DFT results

| formula | symmetry | case | functional | remark | E_f [eV per atom] | expt. |
|---|---|---|---|---|---|---|
| Ba6AsS4 | Cmcm | - | r2SCAN+rVV10 | - | -2.06 | - |
| RbInS2 | C2/c | - | HSE06 | - | -1.08 | - |
| SnPt2SSe5 | P3m1 | - | LDA | doubtful: it includes the strain energy of another functional's geometry | -0.38 | - |
| Zr8In2C3N3 | P-3m1 | - | r²SCAN | - | -1.26 | - |
| LaZrGe3 | P6_3/mmc | - | r²SCAN | - | -0.81 | - |
| CoSeI | Pmmn | - | r2SCAN+rVV10 | - | -0.24 | - |
| silica | Cc | - | r²SCAN | - | -3.01 | formation enthalpy = -907.4 kJ/mol (298.15 K, assessed thermochemical data) |
| Au2ZnSiS4 | Pc | - | LDA | doubtful: it includes the strain energy of another functional's geometry | -0.40 | - |
| BaIrGa | P6_3/mmc | - | r²SCAN | - | -0.51 | - |
| Co3Cu | P4/mmm | - | MS2 | - | -0.04 | - |
| La2Y2Si2O | I4/mmm | - | r²SCAN | - | -1.48 | - |
| Cs2MgClI3 | Immm | - | GGA-PBEsol | - | -1.65 | - |
| Ca2Al2Ga2SnGe | Cmm2 | 2/2 SL | GGA-PBEsol | - | -0.29 | - |
| La2GaTe | R-3m | - | r²SCAN | - | -1.19 | - |
| Na3Mg2NpO6 | C2/m | - | r²SCAN | - | -2.64 | - |
| BaSrHfNbO6 | F-43m | - | r²SCAN | - | -3.33 | - |
| Eu4Bi2O | I4/mmm | - | r2SCAN+rVV10 | - | -1.72 | - |
| BaAu2Sn4 | P42/mnm | - | r²SCAN | - | -0.34 | - |
| YPd7Ga2 | I4/mmm | - | r²SCAN | - | -0.69 | - |
| Hf4TaRu5 | P4/mmm | - | r²SCAN | - | -0.76 | - |
| Ag4Cd2Sn2SOTe6 | Cm | - | GGA-PBEsol | - | -0.22 | - |
| Ba2Rh5Sb4 | Fmmm | - | r²SCAN | - | -0.65 | - |
| InGaAs2 | I-42d | - | r2SCAN+SOC | doubtful: it includes the strain energy of another functional's geometry | -0.42 | - |
| molybdenum triiodide | P2_1/m | - | r2SCAN+U+rVV10 | - | -0.12 | MoI3 (phase not stated): formation enthalpy = -113 kJ/mol |
| cubic silicon pyrophosphate | Pa-3 | - | optB88-vdW | - | -2.38 | - |
| magnesium oxide | P6_3/m | - | SCAN | doubtful: it includes the strain energy of another functional's geometry | -2.87 | MgO (Fm-3m): formation enthalpy = -601.23 kJ/mol (298 K, combustion calorimetry) |
| P4N3Cl11 | R3 | - | r2SCAN+rVV10 | - | -0.78 | - |
| Ca5Ge5Si2 | C2/m | - | r²SCAN | - | -0.52 | - |
| TaNb5Ru6 | Immm | - | r²SCAN | - | -0.34 | - |
| YZrB4 | P6/mmm | - | GGA-PBEsol | - | -0.87 | - |
| defect chalcopyrite cadmium thiogallate | - | - | HSE06 | - | -0.82 | - |
| Ca4CePu3N8 | R-3m | - | r²SCAN | - | -1.47 | - |